Computed values

Crystal	Space group	System	Theory	Remark	Result	experimental value
Ni-Pd compound Ni5Pd4	I4/mmm	-	PBEsol	-	plasma frequency of the majority-spin carriers 4.7 eV; majority-spin density of states at the Fermi level 0.14 per eV per atom; majority-spin electron–phonon coupling constant λ 0.061; transport EPC parameter in the majority spin channel 0.057; ħω_p (minority spin) 4.1 eV; density of states at the Fermi energy in the minority spin channel 1.51 per eV per atom	-
W-Al compound WAl5	R32	[1-100] axis strained uniaxially by +2.4%	r2SCAN	-	lowest zone-center optical phonon frequency (negative if imaginary) 153.8 cm⁻¹	-
GeLa4NSn	Cmcm	-	r2SCAN	-	ρλ along the worst axis 64.4 ×10⁻¹⁶ Ω m²; charge-current spin polarization P_j 4 %	-
Cr3GeN	P-421m	-	r2SCAN	-	orbital-resolved DOS at E_F for Cr 3d (eV⁻¹ per Cr atom) 0.59; orbital-resolved DOS at E_F for Ge 4s (eV⁻¹ per Ge atom) 0.081; orbital-resolved DOS at E_F for Ge 4p (eV⁻¹ per Ge atom) 0.30; orbital-resolved DOS at E_F for N 2p (eV⁻¹ per N atom) 0.060	-
C6H7N2NaO6	P-1	-	r²SCAN+rVV10	-	B/G 2.30; longitudinal sound velocity 4.63 km/s; transverse sound velocity 2.43 km/s; Debye velocity 2.72 km/s; Debye temperature T_D 379 K; amorphous limit of the lattice thermal conductivity 1.2 W m⁻¹ K⁻¹	-
amorphous La75Mg25 oxide	-	-	r²SCAN+rVV10	a learned potential made the glass; this method failed its lab check; its conductivities tend to be low	Allen-Feldman thermal conductivity at 100 K 0.420 W m⁻¹ K⁻¹; Allen-Feldman thermal conductivity at 150 K 0.559 W m⁻¹ K⁻¹; Allen-Feldman thermal conductivity at 200 K 0.649 W m⁻¹ K⁻¹; Allen-Feldman thermal conductivity at 250 K 0.708 W m⁻¹ K⁻¹; Allen-Feldman thermal conductivity at 400 K 0.792 W m⁻¹ K⁻¹; Allen-Feldman thermal conductivity at 500 K 0.816 W m⁻¹ K⁻¹	-
GaIrS	Pmn21	-	HSE06	-	theoretical smallest direct gap 1.56 eV; theoretical energy gap including spin-orbit interaction 1.08 eV; theoretical direct gap E_g,dir with spin-orbit coupling included 1.26 eV	-
cesium gold fluoride CsAu2F7	C2/c	-	r²SCAN shifted to the HSE06 gap	-	energy at which direct absorption first reaches 1 per micrometre 4.20 eV; theoretical absorption threshold measured from the band-gap energy 0.19 eV; energy at which direct absorption first reaches 10 per micrometre 5.05 eV; α_direct at λ = 589 nm 0.00 per μm; photovoltaic efficiency limit of a 0.5 μm film from direct optical transitions 0.0 %	-
CuGeMn2S4	I-42m	evaluated at temperature T = 300 K	r2SCAN	-	median MFP of heat-carrying phonons 21 nm; median speed of heat-carrying phonons 2.0 km/s; τ_median of heat-conducting phonons 9.3 ps	-
sodium gallium sulfide Na4Ga2S5	P21/c	-	r2SCAN	-	bandgap pressure coefficient α_P 83.8 meV/GPa; theoretical hydrostatic deformation potential of the gap (dE_g/dlnV) -2.60 eV; theoretical derivative of the smallest direct gap with respect to ln V -2.60 eV; bulk modulus 31.0 GPa	-
strontium silver mercury fluoride SrAgHg2F8	I-4m2	-	r2SCAN	-	m_h* (ab plane) 36 m_0	-
cesium mercury bromide Cs3Hg2Br7	Cmmm	-	r²SCAN+rVV10	-	energy above the hull (EAH) 14 meV/atom; atomization energy per atom 2.50 eV atom⁻¹; density 5.33 g/cm3; formation energy per atom including spin-orbit coupling -1.315 eV atom⁻¹	-
Cr-Au compound CrAu4	I4/m	neutral chromium vacancy defect, Cr-rich regime	r2SCAN	-	E_f 0.84 eV	-
La-Cu compound La3Cu	Imm2	neutral lanthanum-on-copper antisite, 36-atom host supercell	PBEsol	-	average outward displacement of the defect's nearest neighbors 0.212 Å; maximum change in position of a host atom 0.264 Å	-
strontium magnesium ruthenium oxide Sr10MgRu4O20	I4/m	-	r2SCAN	-	energy above the hull (EAH) 0.0 meV/atom; atomization energy per atom 5.38 eV atom⁻¹; density 5.63 g/cm3	-
C6H18Mn2O16	P-1	-	r²SCAN+U+rVV10	-	V/N 8.6 Å3/atom	volume 9.05 Å³/atom (293 K, diffraction)